Calculated properties

monoclinic H2 K2 N2 Ni1 [C2/m, No. 12]
functional: r2SCAN+rVV10
mean atomic volume: 15.6 Å3/atom

monoclinic Au1 Ge1 N1 [P2_1/m, No. 11]
functional: r2SCAN
mean atomic volume: 15.0 Å3/atom

GaSe [C2/m]
functional: vdW-DF2
mean atomic volume: 28.2 Å3/atom
expt.: GaSe (P63/mmc): volume = 24.13 Å³/atom (diffraction)

orthorhombic Au1 Ba1 [Pnma, No. 62], -0.75% strain applied along the [010] axis
functional: r2SCAN
mean atomic volume: 33.4 Å3/atom
expt.: unstrained Au1 Ba1 (Pnma): volume = 32.83 Å³/atom (diffraction)

monoclinic As2 Cd1 P2 Sr4 Zn1 [Pm, No. 6]
functional: LDA
mean atomic volume: 27.0 Å3/atom

orthorhombic Li6 Mg2 Sr1 [Immm, No. 71]
functional: r2SCAN
mean atomic volume: 26.0 Å3/atom

tetragonal Au1 W1 Zr2 [P4/mmm, No. 123]
functional: r2SCAN
mean atomic volume: 19.3 Å3/atom

Y6Ag4AlGa [C2/m]
functional: PBEsol
mean atomic volume: 22.9 Å3/atom

Mg2Rh3 [C2/m]
functional: r2SCAN
mean atomic volume: 15.9 Å3/atom

tetragonal Al5 Rh1 [I4/mcm, No. 140]
functional: PBEsol
mean atomic volume: 16.3 Å3/atom

monoclinic Ag1 Li1 Pu2 Se4 [P2/m, No. 10]
functional: r2SCAN
mean atomic volume: 24.7 Å3/atom

orthorhombic nickel monosilicide [Pnma, No. 62]
functional: optB86b-vdW
mean atomic volume: 12.1 Å3/atom
expt.: volume = 12.15 Å³/atom (diffraction)